vdW-DF-cx run on Ge1 O3 Sr1 [Pm-3m, No. 221] finished: bulk modulus = 178 GPa [experiment: bulk modulus 203 GPa (powder, synchrotron X-ray diffraction at 22-55 GPa)]
r2SCAN run on O8 Ti1 Zr3 [I-42m, No. 121] finished: calculated minimum vertical gap between the valence and conduction bands = 3.99 eV
r2SCAN run on Au1 Ru1 Y4 [C2/c, No. 15] finished: stiffness matrix element C46 = 0.8 GPa
r²SCAN+rVV10 run on Au1 Se3 Sr1 Y1 [Cmcm, No. 63] finished: m_e* (DOS) = 0.50 m_0, conduction band effective density of states N_c at 300 K = 8.9e+18 cm^-3, energy distance from the lowest conduction band to the next = 0.14 eV, hole eff. mass = 0.64 m_0, valence-band density-of-states effective mass = 0.78 m_0, N_V (300 K) = 1.7e+19 cm^-3
r2SCAN run on Ge6 Os7 U4 [Im-3m, No. 229] finished: average Bader volume of U = 17.9 Å^3, average Bader volume of Os = 18.4 Å^3, average Bader volume of Ge = 15.1 Å^3
r2SCAN run on Mg6AuGa [I4/mmm] finished: V_zz(Ga) = -2.50 ×10²¹ V/m², (V_xx − V_yy)/V_zz at the Ga site = 0.00, magnitude of the Ga quadrupole coupling constant = 10.3 MHz, highest-frequency Ga NQR line = 5.17 MHz
PBEsol run on I4 Li1 Na2 Tl1 [Cmmm, No. 65] finished: wavenumber of the lowest-lying optical phonon at the Brillouin zone centre (negative if imaginary) = 31.41 1/cm, direction-averaged optical dielectric constant = 4.435, static refractive index n(0) averaged over directions = 2.106
r²SCAN+rVV10 run on Ce1 S3 Tl2 [C2/m, No. 12] finished: E_hull = 25 meV per atom, atomisation energy per atom = 4.30 eV per atom, ρ = 6.50 g/cm^3, ΔE_f with SOC = -1.206 eV per atom